Calculated properties

formula	space group	case	method	remark	result	observed
Mg2SnN	R-3m	-	r2SCAN	-	C_abs/V of a small sphere in water (400–700 nm) 18 μm²/μm³; C_abs/V of a small sphere in water (700–1350 nm) 2.9 μm²/μm³	-
LaNi2ZnAl4	Immm, #71	-	r2SCAN	-	formation energy per atom -0.6 eV per atom	-
IrN2	P2_1/c, #14	hole carriers	r²SCAN with spin–orbit coupling	The undoped crystal's own electrons and holes change the coefficient by 10 μV/K or more up to 10¹⁹ per cm³ at 600 K and up to 10²⁰ at 900 K, and the second set's often at heavier doping and lower temperature too. Those values hang on the gap, and on giving electrons and holes the same relaxation time. r2SCAN usually makes a gap too narrow. HSE06 gives these bands a gap of 1.10 eV	maximum power factor per unit relaxation time (PF/τ) at room temperature 21 ×10¹⁰ W/(m K² s); maximum power factor per unit relaxation time (PF/τ) at 600 K 55 ×10¹⁰ W/(m K² s); maximum power factor per unit relaxation time (PF/τ) at 900 K 88 ×10¹⁰ W/(m K² s)	-
orthorhombic SiP	-	-	HSE06	-	computed VBM–CBM gap 1.9 eV	band gap 1.71 eV
Ga3AlBi3As	Pm, #6	in the unit cell of Ga3AlSb3As	r2SCAN	without LO-TO splitting	highest optical phonon frequency at Γ 353 cm-1	-
V5Se4	I4/m, #87	(101) surface, 12.3-Å-thick slab	r²SCAN+SOC	doubtful: it includes the strain energy of another functional's geometry	surface formation energy 1.2 J/m²	-
delafossite LuAgO2	R-3m	-	r2SCAN	-	Ag–O nearest-neighbor distance 2.07 angstrom; Lu–O nearest-neighbor distance 2.23 angstrom	-
CeHo3S6	P21/m	at 300 K	r2SCAN	-	lattice thermal conductivity κ_L in the a direction 2.5 W/m-K; b-axis lattice thermal conductivity 4.3 W/m-K; lattice thermal conductivity along the c axis 3.3 W/m-K	-
Mg2SnSiAs4	I-4, #82	Al dopant on a Sn site (Al_Sn), at the chemical potential limit most favorable to the defect	r²SCAN+rVV10 with HSE06 band edges	-	formation energy (E_F = E_g/2) 0.31 eV	-
Ba3HfTa4O15	Pc, #7	-	r2SCAN	-	shear modulus 86.0 GPa; Young's modulus E 219 GPa; Poisson ratio (ν) 0.28; ρ 7.98 g cm⁻³; bulk modulus 163 GPa; elastic anisotropy (universal index) 0.10	-
Ni2CuIn	P4/mmm	-	vdW-DF3-opt2	without LO-TO splitting	highest optical phonon frequency at Γ 244 cm-1	-
V2NiPd3	Pmm2, #25	-	r2SCAN	-	computed VBM–CBM gap 0.0 eV	-
Na2TlCl3	Pmc21	-	r²SCAN+rVV10	-	electron effective mass 0.76 m0	-
MgMnRhCu	I-4m2, #119	-	r2SCAN	-	real permittivity ε′ at 633 nm -7.0; imaginary part of the dielectric function at 633 nm 22	-
CrPt2Sn	Fm-3m, #225	-	HSE06	not the ground state; doubtful: it includes the strain energy of another functional's geometry	formation energy per atom -0.5 eV per atom	-
pilsenite (Bi4Te3)	-	-	r²SCAN+rVV10	-	bulk modulus B 36 GPa	-